Calculated properties

Q: What does r2SCAN+D4 give for SbI3Cl8 in P-1?
A: The formation energy is -0.58 eV atom⁻¹.

Task: estimate the r2SCAN, for the best-conducting or the mean polarisation result for cubic LiPtBi in F-43m (remark: above a zero of ε1 at 3.34 eV that is too damped to count).
Answer: first plasmon energy E_p (best-conducting or mean polarisation) 14.38 eV

Q: What does SCAN give for tetragonal calcium digermanide in I4/mmm?
A: The average volume per atom is 24.3 Å3/atom.

Q: What does DFT (r2SCAN) give for orthorhombic RbU2O6 in Ima2?
A: The density ρ is 6.60 g/cm^3, the decomposition energy (negative if stable) is 25 meV atom⁻¹ and the atomization energy per atom is 6.40 eV atom⁻¹.

Task: estimate the DFT (r2SCAN) result for K2NiF4-type calcium orthogermanate in I4/mmm.
Answer: density ρ 4.42 g/cm^3, decomposition energy (negative if stable) 99 meV atom⁻¹ and atomization energy per atom 5.48 eV atom⁻¹
In experiments on Ca2GeO4 (I4/mmm), the density is 4.42 g/cm³ (K2NiF4 type, 298 K, X-ray density, X-ray powder diffraction).

Task: estimate the r2SCAN+D4 result for (NS2F4)(AsF6) in P1.
Answer: density ρ 2.80 g/cm^3

Task: estimate the DFT (PBEsol) result for orthorhombic InGaBP3 in Imm2.
Answer: aggregate shear-wave velocity V_S 3.484 km s⁻¹ and elastic-constant Debye temperature T_D 436.6 K

Task: estimate the DFT (r2SCAN) result for Gd2Co3Ga in R-3m.
Answer: magnetic moment 1.75 Bohr magnetons per atom

Q: What does PET-OMat-S+D3(BJ) (machine-learned potential) give for a 2D form of rhombohedral ordered GaTe0.5S0.5 in R3m (number of layers: 1)?
A: The cleaving energy is 0.30 J/m2.

Q: What does PET-OMAD-S (machine-learned potential) give for IrCu2Al3 in P4/mmm?
A: The elastic stiffness constant C44 is 97.91 GPa and the Hill-averaged Poisson ratio is 0.350.

Task: estimate the hybrid DFT (HSE06) result for rock-salt MgS in Fm-3m.
Answer: calculated lowest direct band-gap energy E_dir 4.717 eV

Q: What does DFT (r2SCAN) give for the (111) surface of PbF2 in Fm-3m (6.8 Å film) (remark: doubtful: it includes the strain energy of another functional's geometry)?
A: The specific surface energy is 0.23 J/m2.

Q: What does rev-vdW-DF2 give for a 2D form of monoclinic WSSe in Cm (2 monolayers)?
A: The cleaving energy is 0.37 J/m2.

Task: estimate the DFT (r2SCAN) result for tetragonal Ag2ZnSiO4 in P4_2/nnm.
Answer: formation energy -1.57 eV atom⁻¹

Q: What does DFT (PBE) give for orthorhombic Nb3B3C in Cmcm?
A: The density ρ is 7.28 g/cm^3, the decomposition energy (negative if stable) is 0 meV atom⁻¹, the atomization energy per atom is 7.53 eV atom⁻¹ and the DOS at the Fermi level is 0.23 per eV per atom.

Task: estimate the DFT (PBEsol) result for TiMo2Al in P4/mmm.
Answer: electron-phonon resistivity at 300 K 21.2 μΩ cm

Task: estimate the DFT (PBE) result for orthorhombic K4Ag6Se5 in Amm2.
Answer: density ρ 3.14 g/cm^3, decomposition energy (negative if stable) 46 meV atom⁻¹ and atomization energy per atom 2.67 eV atom⁻¹

Task: estimate the DFT (r2SCAN) result for hexagonal SrZnSi in P6_3/mmc.
Answer: average volume per atom 23.8 Å3/atom

Task: estimate the r2SCAN+U result for tetragonal Rb2AgNiF5 in P4/mmm.
Answer: density ρ 4.86 g/cm^3 and decomposition energy (negative if stable) 36 meV atom⁻¹

Task: estimate the DFT (r2SCAN) result for Sb2Te3 in R-3m (-1.5% biaxial strain in the (0001) plane).
Answer: calculated bandgap 0.00 eV
Measurements on unstrained Sb2Te3 (layered quintuple-layer structure, R-3m) find a band gap of 0.2 eV (scanning tunneling spectroscopy).

Task: estimate the rev-vdW-DF2 result for rock-salt CaO in Fm-3m (-1.6% uniaxial strain along [111]).
Answer: electron band mass 0.55 m0
As measured, unstrained CaO (phase not stated) has an electron mass of 0.5 m_e (700 K, Hall mobility).

Q: What does hybrid DFT (HSE06) give for CsAcMo2O8 in P-3m1?
A: The formation energy is -2.46 eV atom⁻¹.

Task: estimate the HSE06+D3 result for hexagonal TlScSe2 in P6_3/mmc.
Answer: formation energy -1.45 eV atom⁻¹

Q: What does CHGNet 0.3.0 (machine-learned potential) give for rock salt scandium arsenide in Fm-3m?
A: The polycrystalline longitudinal sound velocity is 4.861 km s⁻¹, the aggregate shear-wave velocity V_S is 2.298 km s⁻¹ and the elastic-constant Debye temperature T_D is 278.7 K.

Task: estimate the DFT (PBEsol) result for scheelite-type calcium tungstate.
Answer: average volume per atom 12.8 Å3/atom
As measured, CaWO4 (I41/a) has a volume of 13.03 Å³/atom (diffraction).

Q: What does PBEsol, harmonic give for hexagonal PuCo3B2 in P6/mmm?
A: The PBEsol frequency of the lowest zone-center optical mode (imaginary given as negative) is 120 1/cm, the PBEsol maximum zone-center phonon frequency without the nonanalytic term is 656 1/cm, the lowest cell-doubling zone-boundary phonon frequency from PBEsol (imaginary frequencies given as negative) is 42 1/cm, the GGA-PBEsol frequency of the leading phonon instability (negative, 0 if absent) is 0 1/cm, the maximum lattice vibrational frequency at the PBEsol level is 716 1/cm and the PBEsol mean phonon frequency ⟨ω⟩ is 294 1/cm.

Q: What does DFT-LDA give for cubic SrPb3Te4 in Pm-3m (remark: doubtful: it includes the strain energy of another functional's geometry)?
A: The enthalpy of mixing ΔH_mix from the Fm-3m end members SrTe and PbTe is 16.06 meV atom⁻¹.

Task: estimate the r2SCAN+U result for rhombohedral potassium tetrafluoromanganate(III) in R-3.
Answer: density ρ 3.10 g/cm^3

Q: What does VASP (LAK) give for a layer of AlAs on −1%-strained GaAs, starting with the cation plane (remark: positive if it keeps its carrier in the second material)?
A: The VBO is 0.589 eV and the conduction band edge discontinuity at the interface is -0.0437 eV.

Task: estimate the rev-vdW-DF2 result for monoclinic tungsten dioxide.
Answer: magnetic moment 0.00 Bohr magnetons per atom

Task: estimate the vdW-DF3-opt2 result for La3Te2I2 in R-3m.
Answer: exfoliation energy (E_exf) 14.4 meV/Å^2

Q: What does r2SCAN+rVV10 give for orthorhombic HfGe2Te5 in Cmcm?
A: The largest principal effective mass of holes is 6.91 m0, the splitting between the top two valence bands at the VBM is 0.48 eV, the closest approach in energy of the next band to the lowest conduction band in the vicinity of the CBM is 0.27 eV, the closest approach in energy of the top valence band to the next lower band around the VBM is 0.33 eV, the energy separation between the CBM and the opposite-spin conduction band edge is 0.00 eV and the energy separation between the VBM and the opposite-spin valence band edge is 0.00 eV.